Computed values

Task: estimate the DFT-r2SCAN result for BiInNbO6 (space group No. 102).
Answer: width of the photon-energy range with hyperbolic dispersion 0.40 eV and mean ε2 over 800–2500 nm (interband only, no Drude term) 1.3

Task: estimate the DFT-r2SCAN result for LiPd2Sn (space group Fm-3m).
Answer: mass density 9.017 g/cm^3, nearest-neighbor distance averaged over all atoms 2.725 Å, length of lattice vector a 6.294 Å and mean distance between the lithium site and the 8 closest atoms 2.725 Å
When it is measured, a = 6.264 Å (Heusler L21, 300 K, powder XRD).

Q: What does HSEsol give for NaCaBr5 (space group No. 62)?
A: The computed band gap is 2.9 eV.

Task: estimate the rMGGAC result for NaLi3Te2 (space group No. 115).
Answer: hole effective mass (harmonic mean over directions) 0.664 mₑ

Q: What does DFT (LDA) give for InAs (indium arsenide)?
A: The ν_TO(Γ) is 215 cm⁻¹.
Experimentally, it has a zone-centre TO phonon of 220 cm⁻¹ (zincblende).

Task: estimate the HSE06+SOC result for mobile holes (h⁺) in WO3 (tungsten trioxide) (space group No. 57).
Answer: largest ratio of power factor to scattering time at room temperature 28 ×10¹⁰ W/(m K² s), largest ratio of power factor to scattering time at 600 K 59 ×10¹⁰ W/(m K² s) and largest ratio of power factor to scattering time at 900 K 85 ×10¹⁰ W/(m K² s)

Q: What does r2SCAN+rVV10 give for Hf2TaTe6 (space group No. 12)?
A: The electronic density of states N(E_F) with SO coupling is 0.37 per eV per atom.

Q: What does DFT-r2SCAN give for YCrS3 (space group No. 62)?
A: The largest local spin moment inside an integration sphere is 2.68 μB and the energy difference E_non-AM − E_AM between the most stable non-altermagnetic and altermagnetic orders is -9.1 meV per magnetic atom.

Task: estimate the DFT-HSE06 result for HfNbPtSe6 (space group No. 156).
Answer: density of electronic states g(E) within roughly 0.2 eV on either side of the Fermi level 0.214 states/eV per atom

Q: What does DFT-r2SCAN give for Mg2RuSn (space group No. 194)?
A: The length of lattice vector a is 4.544 Å, the unit cell dimension c is 8.631 Å, the mass density is 5.774 g/cm^3, the nearest-neighbor distance averaged over all atoms is 2.720 Å and the minimum atomic pair distance r_min is 2.624 Å.

Q: What does r2SCAN+rVV10 give for the MoSeS/MoSe2 vdW heterojunction?
A: The E_bind is 17.4 meV/Å², the van der Waals gap is 3.46 Å and the interface dipole Δ is 0.0704 eV.

Task: estimate the DFT-r2SCAN result for ZrV2B2 (space group No. 139).
Answer: modulus of rigidity 135 GPa, modulus of elasticity in tension 336 GPa, transverse contraction ratio 0.24, mass density 6.13 g/cm^3, bulk modulus 217 GPa and elastic anisotropy index Aᵁ 1.5